crystal, symmetry, system, method, result, observed
PbSiC2, P3m1, -, PBE0, theoretical band gap E_g 1.8 eV, -
MgCdSn2O6, Pmn21, -, HSE06@PBE, theoretical E_g^dir 3.172 eV, -
YAB (yttrium aluminum borate), -, -, PBE, theoretical lowest direct bandgap 5.49 eV, optical gap 7.29 eV (vacuum-ultraviolet transmission cutoff)
K2Sr5O6, R-3m, -, r²SCAN+rVV10, theoretical density 4.21 g/cm^3; cohesive energy 4.78 eV/atom, -
LiBaInAs2, Cmc21, -, HSE06, V/N 27 Å³/atom, -
NbNiTe2, Pmna, -, r2SCAN, V/N 24 Å³/atom, -
zinc-blende ZnSe, F-43m, at 1.5 GPa, PBEsol, conduction-band effective mass 0.10 mₑ, "ZnSe (F-43m) at ambient pressure: electron mass 0.137 m_e (bare mass, polaron effect removed, cyclotron resonance)"
Au2CuIn, P3m1, -, PBEsol, frequency of the lowest Γ-point optical mode (negative values denote imaginary frequencies) 49.31 cm^-1, -
Ni3SnBiS2, R-3m, -, PBEsol, smallest principal value of the phonon-limited resistivity tensor at 300 K 16.98 micro-ohm cm; ratio of the largest to the smallest principal resistivity 1.08; electron-phonon resistivity at 77 K in the Ziman approximation 3.27 micro-ohm cm; temperature coefficient of the phonon-limited resistivity at 300 K 0.36 % per K; Drude transport lifetime τ_tr at T = 300 K 16.4 fs; PBEsol plasma energy 4.09 eV, -
WMoTe3Se, Pm, -, HSE06, theoretical band gap E_g 1.5 eV, -
potassium trifluorochromate(II), I4/mcm, -, r2SCAN, theoretical density 3.37 g/cm^3; cohesive energy 4.27 eV/atom, -
C point defect in the GaN host, -, -, VASP (HSE06 on PBE+U geometries), defect level position above E_v 0.9577 eV; log10 hole capture coefficient -6.83 cm³/s; peak temperature in the DLTS spectrum 433 K; radiative C_n 0.457 10⁻¹³ cm³/s, -
GaAs doped with germanium to a concentration of 1.2×10¹⁴ cm⁻³ at a strain of +0.44%, -, -, VASP (r²SCAN), impurity binding energy 26.4 meV; root-mean-square radius 3.65 nm; dopant freeze-out temperature 44.7 K, -
rock salt strontium monotelluride, -, -, GW (G0W0@PBE), theoretical E_g^dir 3.648 eV, smallest direct gap 3.6 eV (optical spectroscopy)
Sr2MnO4, I4/mmm, -, r²SCAN+U, net magnetization 0.0 Bohr magnetons per atom, -
Pd4HgIn3, Im-3m, -, r2SCAN, spectral width of the hyperbolic region 0.00 eV; C* value in CIELAB colour space 16; L* value 70; a* 16; CIE 1976 colour parameter b* -1; lowest plasma energy E_p over electric-field directions 7.38 eV, -